According to HSE06 with spin-orbit coupling, Hg₃Tl₂S₄ [C2/c, no. 15] (on the r2SCAN+rVV10 structure) has a calculated smallest direct band-gap energy E_g,dir of 2.25 eV.
According to HSE06+D3, PbB2Se4 [P21/c] has a calculated smallest direct band-gap energy E_g,dir of 1.99 eV, a mass per unit volume of 6.24 g/cm3 and an energy above the convex hull of competing phases of 6 meV atom⁻¹.
According to HSE, potassium gallium hydride [P4₂/nmc, no. 137] has a calculated smallest direct band-gap energy E_g,dir of 5.70 eV and a calculated electronic band gap E_g with SOC included of 5.63 eV.
At the HSE level, silver sulfide [Cmcm, no. 63] shows a calculated smallest direct band-gap energy E_g,dir of 2.26 eV and a calculated electronic band gap E_g with SOC included of 2.08 eV. In the lab, Ag2S (P21/c) shows a band gap of 1.1 eV and a band gap of 1.1 eV (approximate value).
At the HSE level, cubic perovskite cesium magnesium chloride shows a calculated smallest direct band-gap energy E_g,dir of 5.86 eV. Measurements on CsMgCl3 (P63/mmc) find a band gap of 8.5 eV.
According to HSE, Ta₄Cu₂O₁₁ [C2/c, no. 15] has a calculated smallest direct band-gap energy E_g,dir of 2.77 eV and a calculated electronic band gap E_g with SOC included of 2.47 eV.
According to GW (G₀W₀@r²SCAN), P2TeO6F2 [P-3] has a calculated smallest direct band-gap energy E_g,dir of 6.25 eV, a renormalisation factor Z at the valence-band maximum of 0.80, a quasiparticle weight at the conduction band minimum of 0.83, a calculated electronic band gap E_g with SOC included of 5.88 eV and a calculated minimum direct band gap with spin-orbit coupling of 5.88 eV.
According to HSE, monocalcium aluminate [P2₁/c, no. 14] has a calculated smallest direct band-gap energy E_g,dir of 6.30 eV and a calculated electronic band gap E_g with SOC included of 6.26 eV.
According to HSE, Rb2NaAl2(PO4)3 [P21/c] has a calculated smallest direct band-gap energy E_g,dir of 6.65 eV and a calculated electronic band gap E_g with SOC included of 6.65 eV.
At the HSE level, Sc₂MgO₄ [Fd3̄m, no. 227] shows a calculated smallest direct band-gap energy E_g,dir of 5.73 eV.
According to HSE, ZnIn2CrO6 [P1] has a calculated smallest direct band-gap energy E_g,dir of 2.50 eV.
At the r²SCAN level, CsAl3(Se2O5)3(SeO3)2 [P-62c] shows a calculated smallest direct band-gap energy E_g,dir of 3.93 eV.
According to HSE, In₂AuCuTe₄ [I4̄, no. 82] has a calculated smallest direct band-gap energy E_g,dir of 0.57 eV, a calculated electronic band gap E_g with SOC included of 0.32 eV and a calculated minimum direct band gap with spin-orbit coupling of 0.32 eV.
According to HSE, MgNiCo3O8 [R-3m] has a calculated smallest direct band-gap energy E_g,dir of 2.10 eV.
At the HSE level, MnCeKTe₃ [Cmcm, no. 63] shows a calculated smallest direct band-gap energy E_g,dir of 2.45 eV.
At the HSE level, AlNaCs₂As₂ [Ibam, no. 72] shows a calculated smallest direct band-gap energy E_g,dir of 2.29 eV and a calculated electronic band gap E_g with SOC included of 2.08 eV.
At the HSE level, K2HgReCl8 [P2/m] shows a calculated smallest direct band-gap energy E_g,dir of 2.86 eV.
According to HSE, Ge₂Si [P6̄2m, no. 189] has a calculated smallest direct band-gap energy E_g,dir of 0.83 eV, a calculated electronic band gap E_g with SOC included of 0.66 eV, a mass per unit volume of 4.39 g/cm3 and an energy above the convex hull of competing phases of 25 meV atom⁻¹.
According to HSE, CrRb₂CsH₆ [Fm3̄m, no. 225] has a calculated smallest direct band-gap energy E_g,dir of 4.39 eV.
At the HSE level, PtCaF₅ [C2/c, no. 15] shows a calculated smallest direct band-gap energy E_g,dir of 3.05 eV.
According to HSE, Li3As4O12 [P-1] has a calculated smallest direct band-gap energy E_g,dir of 4.54 eV and a calculated electronic band gap E_g with SOC included of 4.50 eV.
At the HSE level, low-temperature trivanadium pentoxide shows a calculated smallest direct band-gap energy E_g,dir of 1.80 eV. In the lab, V3O5 (P2/c) shows an optical gap of 0.62 eV (semiconducting low-temperature phase, single crystal, 296 K, direct-transition plot, approximate, reflectance).
At the HSE level, Sn₂ZnCdO₆ [Pmc2₁, no. 26] shows a calculated smallest direct band-gap energy E_g,dir of 2.78 eV and a calculated electronic band gap E_g with SOC included of 2.72 eV.
At the SCAN level, dimorphite (As4S3) [Pnma] shows a calculated smallest direct band-gap energy E_g,dir of 2.27 eV.
At the r²SCAN+U level, CoZnO₂ [P3m1, no. 156] shows a calculated smallest direct band-gap energy E_g,dir of 1.40 eV.
According to HSE, Ni₂P₃O₁₀ [P2₁/m, no. 11] has a calculated smallest direct band-gap energy E_g,dir of 1.21 eV.
According to HSE, Ti₂N₂S [P3̄m1, no. 164] has a calculated smallest direct band-gap energy E_g,dir of 1.38 eV, a calculated electronic band gap E_g with SOC included of 0.29 eV and a calculated minimum direct band gap with spin-orbit coupling of 1.38 eV.
At the HSE level, Tl2MnVF6 [Fm-3m] shows a calculated smallest direct band-gap energy E_g,dir of 2.22 eV and a calculated electronic band gap E_g with SOC included of 2.00 eV.
At the HSE level, NpNaK₂Cl₆ [P2₁/c, no. 14] shows a calculated smallest direct band-gap energy E_g,dir of 3.82 eV.
According to HSE, Ni₂K₃AsO₆ [C2/m, no. 12] has a calculated smallest direct band-gap energy E_g,dir of 4.29 eV.
At the HSE level, Al₄Ga₂O₉ [P3̄c1, no. 165] shows a calculated smallest direct band-gap energy E_g,dir of 6.67 eV and a calculated electronic band gap E_g with SOC included of 6.62 eV.
At the HSE level, PdK₃H₃ [P4₂/mnm, no. 136] shows a calculated smallest direct band-gap energy E_g,dir of 2.49 eV and a calculated electronic band gap E_g with SOC included of 2.46 eV.